Computed values

With GGA-PBEsol, we obtain for BaGeAs2O8 (space group C2/m, #12) an average volume per atom of 14.0 Å^3/atom. With r²SCAN, we obtain for Pt3Ir5 (space group P4/mmm, #123) (under an applied pressure of 5 GPa) an average volume per atom of 14.4 Å^3/atom. Calculations on WCrMo8 (space group P-1, #2) with HSE06 yield an average volume per atom of 15.1 Å^3/atom. With PET-OMat-S (machine-learned potential), we obtain for USb (space group P63/mmc, #194) (optimized from the NiAs prototype) an average volume per atom of 29.7 Å^3/atom. In experiments on USb (Fm-3m), the volume is 29.45 Å³/atom (diffraction). With GGA-PBEsol, we obtain for CrVO4-type InPO4 (space group Cmcm) an average volume per atom of 12.2 Å^3/atom. As measured, it has a volume of 11.75 Å³/atom (diffraction). With r2SCAN50, we obtain for Sn2NiMgO6 (space group R3, #146) (ferromagnetic (10-10) sheets with alternating magnetization) an average volume per atom of 10.8 Å^3/atom. With GGA-PBEsol, we obtain for K4ZnBi2 (space group R-3m) an average volume per atom of 43.7 Å^3/atom. As measured, K4ZnBi2 (C2221) has a volume of 40.82 Å³/atom (293 K, diffraction). With HISS, we obtain for NiK2Cl5 (space group I4mm, #107) an average volume per atom of 28.1 Å^3/atom. With GGA-PBEsol, we obtain for ordered Ga0.25Al0.75N (space group P-4m2, #115) (+2% isotropic strain within the (100) plane) an average volume per atom of 11.0 Å^3/atom. With GGA-PBEsol, we obtain for Cr2Nb2C3 (space group C2/m, #12) an average volume per atom of 10.7 Å^3/atom. With GGA-PBEsol, we obtain for MgC2 (space group P42/mnm, #136) (+3% isotropic strain within the (100) plane) an average volume per atom of 12.9 Å^3/atom. Calculations on Ag7Al7TcHF32 (space group P1) with r²SCAN yield an average volume per atom of 12.6 Å^3/atom. With r²SCAN, we obtain for Sr2Mg6Sn3 (space group P-62m) an average volume per atom of 28.2 Å^3/atom. Calculations on Gd2SeCl4 (space group C2/c) with r²SCAN yield an average volume per atom of 25.0 Å^3/atom. Calculations on MoAc6O12 (space group R-3, #148) with r²SCAN yield an average volume per atom of 17.6 Å^3/atom. With r2SCAN+rVV10, we obtain for OsAs4 (space group P21/c, #14) an average volume per atom of 18.7 Å^3/atom. Calculations on Cs2U2O7 (space group C2/m) with r2SCAN+D3(BJ) yield an average volume per atom of 19.6 Å^3/atom. With r²SCAN, we obtain for Pd3NiTi2ZrAs4 (space group Pm, #6) an average volume per atom of 16.7 Å^3/atom. With r²SCAN, we obtain for a disordered solid solution of La0.125Y0.875ScO3 (space group Pnma, #62) an average volume per atom of 12.4 Å^3/atom. With r2SCAN+rVV10, we obtain for UI3Cl (space group C2/m, #12) an average volume per atom of 38.3 Å^3/atom. With PET-OMAD-S (machine-learned potential), we obtain for KAsTe2 (space group R3m, #160) an average volume per atom of 31.6 Å^3/atom. Calculations on Mo3MnNi2Sr6O18 (space group P-1, #2) with r²SCAN yield an average volume per atom of 12.3 Å^3/atom. Calculations on MgZn3S2Te2 (space group R3m) with PET-OMat-S (machine-learned potential) yield an average volume per atom of 25.7 Å^3/atom. Calculations on RhNi2B (space group Cmcm, #63) with r²SCAN yield an average volume per atom of 10.1 Å^3/atom.